At the r2SCAN level, the (110) surface of A15 Nb3Ge [Pm-3n] (ending in Nb over Nb and Nb) shows a work function of 3.6 eV.
At the r2SCAN level, the Ni₁₂P₅(110) surface [I4/m, #87] (Ni termination above P) shows a work function of 4.8 eV.
According to r2SCAN, the InRhTb(112̄1) surface [P6̄2m, #189] (RhIn termination above Tb) has a work function of 4.0 eV.
At the r2SCAN level, the Ta₃NaN₄(011̄2) surface [P3̄m1, #164] shows a work function of 3.6 eV.
According to r2SCAN, the Bi₂Ni₃S₂(001) surface [C2/m, #12] (NiS₂ termination above Bi) has a work function of 4.5 eV.
At the r2SCAN level, the (20-3) surface of Sr3Mg7Ga4 [C2/m] shows a work function of 2.9 eV.
At the r2SCAN level, the GaCaN(110) surface [P4/nmm, #129] (GaCaN termination above GaCaN) shows a work function of 3.4 eV.
According to r2SCAN, the In₅CdTm₂(010) surface [Pbam, #55] has a work function of 3.9 eV.
According to r2SCAN, the (001) surface of Th4NiC2N2 [I4/mmm] (no spin) has a work function of 2.0 eV.
According to r2SCAN, the (001) surface of Ca2Ta2C3 [C2/m] has a work function of 2.8 eV.
According to r2SCAN+D3(BJ), the NbCaB₄(112̄0) surface [P6/mmm, #191] (film thickness 4.6 Å) has a work function of 3.6 eV.
At the r2SCAN level, the Os₂ScSi₂(001) surface [I4/mmm, #139] shows a work function of 3.1 eV.
According to r2SCAN, the TaC(101̄8) surface [P6₃/mmc, #194] has a work function of 4.3 eV. Experimentally, TaC (Fm-3m) has a work function of 4.38 eV.
At the r2SCAN level, the (10-11) surface of BaPd3Cu2 [P6/mmm] (ending in Cu over Pd) shows a work function of 4.2 eV.
According to PBEsol, the Al₂RuTc₄Mo₅W₂(110) surface [P4/mmm, #123] has a work function of 4.8 eV.
According to r2SCAN, the AlFeSi₂(100) surface [Cmcm, #63] (AlFeSi2 termination above AlFeSi2) has a work function of 4.9 eV.